DFT results

When a-Fe<sub>0.69</sub>Cr<sub>0.05</sub>B<sub>0.26</sub> is calculated with DFT-r2SCAN (remark: a learned potential made the glass), the mass density is 7.181 g/cm^3, the mean coordination number ⟨r⟩ is 12.18, the mean bond length is 2.444 Å and the formation energy relative to the pure elements is 0.018 eV/atom.

When Ti2Al (Cmcm) is calculated with DFT-HSE06, the volume per atom is 16 A^3/atom.

We ran DFT-HSE06 on La<sub>2</sub>Ra<sub>2</sub>O<sub>5</sub> (Cmce) and found that its E<sub>f</sub> is -2.9 eV/atom.

When AuAgF<sub>3</sub> (P2<sub>1</sub>/c) is calculated with DFT-r2SCAN, the Ag-site V<sub>zz</sub> is 6.69 ×10²¹ V/m² and the η<sub>Q</sub>(Ag) is 0.36.

When Zn<sub>2</sub>CaCs<sub>2</sub>Se<sub>3</sub>S (Cm) is calculated with DFT-PBEsol, the static dielectric constant is 11.

When NiCoMnS3 (P21/m) is calculated with r2SCAN+rVV10, the C44 is 36.6 GPa, the C55 is 27.6 GPa, the C66 is 21.0 GPa, the C15 is 6.7 GPa, the C25 is 5.0 GPa and the C35 is 29.4 GPa.

When Na2SnGeCl6 (R3) is calculated with r2SCAN+rVV10 shifted to the HSE06 gap, the threshold energy for direct absorption of 1 per micrometer is 4.44 eV, the computed onset energy in excess of the band gap E<sub>g</sub> is 0.08 eV, the threshold energy for direct absorption of 10 per micrometer is 4.59 eV, the direct optical absorption coefficient α at λ = 589 nm is 0.00 per μm and the ideal PCE at 0.5 μm absorber thickness (direct transitions only) is 0.0 %.

When Sr2AlSn3 (Cm) is calculated with DFT-r2SCAN, the real permittivity ε′ at 633 nm is 0.65 and the ε″(633 nm) is 20.

We ran DFT-r2SCAN on Cu<sub>5</sub>Co (P4/mmm) (using the CoPt<sub>5</sub> cell parameters) and found that its net magnetic moment μ is 0.3 μB/atom.

When Na2NpScTe4 (P2/m) is calculated with r2SCAN+rVV10 shifted to the HSE06 gap, the computed onset energy in excess of the band gap E<sub>g</sub> is 0.34 eV, the threshold energy for direct absorption of 10 per micrometer is 2.12 eV, the direct optical absorption coefficient α at λ = 589 nm is 9.1 per μm and the ideal PCE at 0.5 μm absorber thickness (direct transitions only) is 23.0 %.

When InPtAg<sub>2</sub> (P4/mmm) is calculated with DFT-r2SCAN, the Ag-site V<sub>zz</sub> is 6.94 ×10²¹ V/m², the η<sub>Q</sub>(Ag) is 0.63, the In-site V<sub>zz</sub> is 8.22 ×10²¹ V/m², the η<sub>Q</sub>(In) is 0.00, the size of the In NMR quadrupolar coupling C<sub>Q</sub> is 153 MHz and the highest nuclear quadrupole resonance frequency of indium is 25.6 MHz.

When melt-quenched amorphous Al<sub>0.73</sub>Zr<sub>0.1</sub>Si<sub>0.09</sub>Li<sub>0.08</sub>O<sub>1.515</sub> is calculated with r2SCAN+rVV10 (remark: a learned potential made the glass), the amorphous limit of thermal conductivity (Cahill–Pohl) at 300 K is 1.3 W/m·K, the high-temperature limit of the Cahill-Pohl minimum thermal conductivity is 1.7 W/m·K, the longitudinal wave velocity is 7.40 km s⁻¹ and the transverse acoustic velocity is 4.06 km s⁻¹.

When PuOSe (P4/nmm) is calculated with DFT-r2SCAN, the cohesion energy is 5.53 eV/atom, the ρ is 10.67 g/cm^3 and the E<sub>form</sub> (SOC) is -2.685 eV/atom.

When InAg<sub>2</sub>Mg (P6<sub>3</sub>/mmc) is calculated with DFT-r2SCAN, the imaginary part of the interband dielectric function at 3 eV is 15 and the imaginary part of the interband dielectric function at 5 eV is 2.2.

We ran DFT-HSE06 on VMgO<sub>3</sub> (Cmcm) and found that its largest absolute integrated magnetization in any V atomic sphere is 0.72 Bohr magnetons.

We ran r2SCAN+rVV10 on Sb-121 Mossbauer data on USbSe (P4/nmm) and found that its Sb IS vs. InSb is -0.69 mm/s, its nuclear quadrupole coupling constant of antimony is 16.61 mm/s, its Sb-site V<sub>zz</sub> is -37.9 ×10²¹ V/m² and its η<sub>Q</sub>(Sb) is 0.00.

When Pt<sub>2</sub>NaSe<sub>3</sub> (P-3m1) is calculated with r2SCAN+rVV10, the net magnetic moment μ is 0.0 μB/atom.

When Ba4CuIr2O9 (P1) is calculated with r2SCAN+U, the convex hull distance ΔE<sub>hull</sub> is 0.0 meV per atom, the ρ is 7.72 g/cm^3 and the E<sub>form</sub> (SOC) is -2.098 eV/atom.

We ran r2SCANh on Y<sub>2</sub>SiO<sub>5</sub> (P2<sub>1</sub>/c) and found that its computed lowest direct bandgap is 6.49 eV, its computed band gap with SOC is 6.31 eV, its ρ is 4.78 g/cm^3 and its E<sub>hull</sub> (compound itself excluded from the hull) is 12 meV per atom. When Y2SiO5 (C2/c) is measured, the optical gap is 6.69 eV (8 K). When Y2SiO5 (monoclinic C2/c) is measured, the density is 4.44 g/cm³ (single crystal).

We ran DFT-r2SCAN on CeNaGe<sub>2</sub>N<sub>4</sub> (I-4) (remark: the magnetic order is undecided) and found that its net magnetic moment μ is 0.1 μB/atom.

We ran DFT-r2SCAN on NiVSb<sub>2</sub> (Pnma) and found that its g(E<sub>F</sub>) is 0.43 per eV per atom.

When beta-CdTeO<sub>3</sub> is calculated with SCAN, the E<sub>f</sub> is -1.3 eV/atom. Measurements on CdTeO3 (phase not stated) find a formation enthalpy of -645.6 kJ/mol, or -1.338 eV/atom (crystalline).

We ran r2SCAN+rVV10 with HSE06 band edges on F on Te's site in Zn3Te2Se (Cc) (site 4a at 0.38 0.08 0.14, in the growth that favours it most) and found that its energy of defect formation with the Fermi level at the gap centre is 1.66 eV.

When TiSeS (P2/m) is calculated with r2SCAN+rVV10, the L* is 69, the a* (CIELAB colour) is 2, the b* value is 16 and the CIELAB chroma C* is 16.